Computed values

At the r²SCAN+rVV10 level, a (102)-oriented surface of Ba3Sn2 (space group No. 96) shows a surface ionization potential of 2.18 eV.

At the r²SCAN and r²SCAN+rVV10 level, Cd3SeS2 (space group No. 43) (remark: signs depend on the cell's orientation) shows a r42 Pockels coefficient of -3.35 pm/V, a r23 Pockels coefficient of -3.34 pm/V, a r51 Pockels coefficient of 3.34 pm/V, a r13 Pockels coefficient of 3.33 pm/V and a r33 Pockels coefficient of 0.01 pm/V.

According to r2SCAN, InS (space group No. 58) has a hole Fröhlich mass of 0.62 mₑ and a Fröhlich-model mass m* of conduction electrons of 0.40 mₑ.

According to r2SCAN, Rh7Bi (space group No. 225) has a ħω_p (intraband, unscreened) of 5.73 eV, a lowest bulk plasmon energy of 22.36 eV, a Q_LSP (−ε′/ε″) at 633 nm of 0.58, a solar absorptance αs (opaque) of 25 %, a light transmittance τv of a 10 nm layer of 14 % and an absorptive part ε2 of the interband dielectric function averaged from 800 to 2500 nm of 77.

According to HSE06, CsF3 (space group R-3m) has a calculated smallest direct band-gap energy Eg,dir of 4.10 eV and a calculated Eg^SOC of 4.03 eV.

According to PBEsol+D3, K4ICl7 (space group P1) (remark: doubtful) has a directionally averaged hole effective mass (harmonic mean) of 0.808 mₑ.

According to HSE06, HgCd2S3 (space group Imm2) has a calculated smallest direct band-gap energy Eg,dir of 1.48 eV.

According to r²SCAN+SOC, KTl5Cl6 (space group No. 12) has a SOC-induced valence-band spin splitting of 0.00 meV, a valence-band linear Rashba/Dresselhaus spin-splitting coefficient of 0.00 eV Å, a conduction-band spin splitting of 0.00 meV and a k-linear conduction-band spin-splitting coefficient of 0.00 eV Å.

At the rigid-ion Morse (force field) level, ZnSnO3 (space group No. 12) shows an arithmetic mean of the Voigt and Reuss shear moduli of 55.35 GPa, an isotropic Young's modulus in the Voigt–Reuss–Hill (VRH) scheme of 147.8 GPa, a ν_VRH of 0.335, an aggregate compressional wave velocity VP of 5.926 km/s, a transverse sound velocity vt of the polycrystalline aggregate of 2.950 km/s and a Debye temperature from elastic constants of 429.1 K.

According to r2SCAN, GdPd3 (space group Pm-3m) (remark: metallic, and in good metals electrons carry most of the heat) has a bulk/shear modulus ratio of 2.38, a speed of sound (longitudinal) of 4.31 km/s, a S-wave velocity VS of 2.24 km/s, a vm of 2.51 km/s, a ΘD of 288 K and a κ_min of 0.73 W/m-K.

According to r²SCAN+D3(BJ), monoclinic CaGe2O5 has an atomic volume of 11.3 Å³ per atom. Measurements on CaGe2O5 (P1) find a volume of 11.28 Å³/atom (diffraction).

According to r²SCAN+rVV10, C12H8Cl2FeO4S8 (space group No. 2) has a me* at 2° from a of 0.58 mₑ and an effective electron mass along a direction 15° from [010] of 22 mₑ.

According to r²SCAN+U, SrLa3Mn4O12 (space group No. 229) has an O 2p orbital occupancy per atom of 5.0 and an occupied O 2p band center relative to the Fermi level of -4.21 eV.

According to r2SCAN, Mn5Rh4Pt (space group No. 166) has a largest local moment of 3.92 Bohr magnetons, a magnetization of 0.00 T, an unsigned degree of spin polarisation at EF of 0.00 % and an energy change from FM to the most stable non-FM ordering of -24 meV per magnetic atom.

According to r2SCAN, Gd2CuO4 (space group I4/mmm) has a calculated band gap of 0.31 eV. In the lab, it shows a band gap of 1.41 eV (powder, diffuse reflectance).

At the r2SCAN level, LaAuGe2 (space group No. 63) shows a real dielectric function ε1(633 nm) of -1.8 and an ε2 at 633 nm of 19.

At the r²SCAN+rVV10 with HSE06 band edges level, a S dopant on an O site (S_O) in C18H12Lu2O14 (space group No. 2) (Wyckoff position 2i (0.25, 0.99, 0.61)) shows a zero-phonon energy for electron capture at a centre of charge +1 of 3.52 eV, a reorganisation energy λ for electron capture by a centre of charge +1 of 0.75 eV, an average vibrational quantum for electron capture by a centre of charge +1 of 77 meV, an emission peak energy for radiative electron capture in charge state +1 of 2.77 eV and a PL FWHM (300 K, electron capture, initial charge +1) of 0.59 eV.

According to r²SCAN+rVV10, Ag2In2Te3S (space group No. 5) (absolute temperature 300 K) has a cubic anharmonic force as a percentage of the harmonic force at classical thermal displacements of 24, a percentage contribution of four-phonon processes to the scattering of heat-carrying phonons of 29 and an off-diagonal contribution to lattice thermal conductivity in percent of 11.

At the r²SCAN with HSE06 band edges level, the Sn self-interstitial (Sn_i) in tetragonal SrSnO3 (under the most favorable growth conditions for the defect) (remark: further charges may be stable) shows a defect formation energy at mid-gap of 3.93 eV.

At the HSE06+BSE level, CaGeCl4 (space group No. 12) shows a binding energy of the lowest zero-momentum exciton of 0.481 eV, an excitation energy of the lowest-lying bright excitonic state of 3.610 eV and a BSE refractive index at 589 nm of 2.191.

According to r²SCAN+U, Cr14MoO24 (space group No. 2) has a hole effective mass at 5 degrees from the crystallographic a direction of 3.3 mₑ and an effective hole mass at 6 degrees from the direction perpendicular to the a–c plane of 4.8 mₑ.

At the r2SCAN level, Mg3SnSe4 (space group No. 121) shows an a-axis lattice constant of 6.176 Å, a unit cell dimension c of 12.15 Å, a density ρ of 3.637 g/cm³, a mean NN distance of 2.621 Å and a separation of the closest pair of atoms of 2.574 Å.

According to r²SCAN+U, NaVCl3 (space group C2/c) has an average net Bader charge per Na atom of 0.89 e, an average net Bader charge per V atom of 1.45 e and an average net Bader charge per Cl atom of -0.78 e.

According to r2SCAN, Mg2In3Bi (space group P-1) has an average Bader volume of Mg of 8.2 Å^3, an average Bader volume of In of 30.7 Å^3 and an average Bader volume of Bi of 48.1 Å^3.

At the RPBE level, β-pyrochlore RbOs2O6 shows an Os spin magnetic moment ms of 0.00 Bohr magnetons.

According to rVV10, C6H18Cl2N2Pd (space group No. 12) has an atomic volume of 9.4 Å³ per atom. In the lab, it shows a volume of 9.79 Å³/atom (diffraction).

According to r²SCAN+rVV10, BaCdOTe (space group No. 186) has a CBM effective mass of 0.22 mₑ.

At the r2SCAN level, ilmenite-type LiNbO3 (space group R-3) (remark: without LO-TO splitting) shows a highest phonon wavenumber at q = 0 (without LO–TO splitting) of 789 1/cm. Measurements on it find a highest zone-centre phonon of 738 cm⁻¹ (powder, Raman scattering).

At the r²SCAN with HSE06 band edges level, the diamond (100)–V interface (remark: this method failed its lab check) shows a φBn of 3.99 eV and a φBp of 1.31 eV.

At the r²SCAN+rVV10 level, Cs2RhOCl5 (space group Cmcm) shows a conduction-band density-of-states effective mass of 19 mₑ, a conduction band effective density of states Nc at room temperature of 2.2e+21 per cm³, a splitting between the lowest CB and the next like-spin CB of 0.00 eV, an effective hole mass of 28 mₑ, a m*_DOS,h of 16 mₑ and an effective density of states in the valence band at room temperature of 1.6e+21 per cm³.

According to r2SCAN, Hf3VRu2 (space group No. 123) has a density of electronic states at εF of 0.23 per eV per atom.

At the r²SCAN+rVV10 level, glassy Se62Te22Ge16 (remark: a learned potential made the glass) shows a static dielectric constant of 12.6.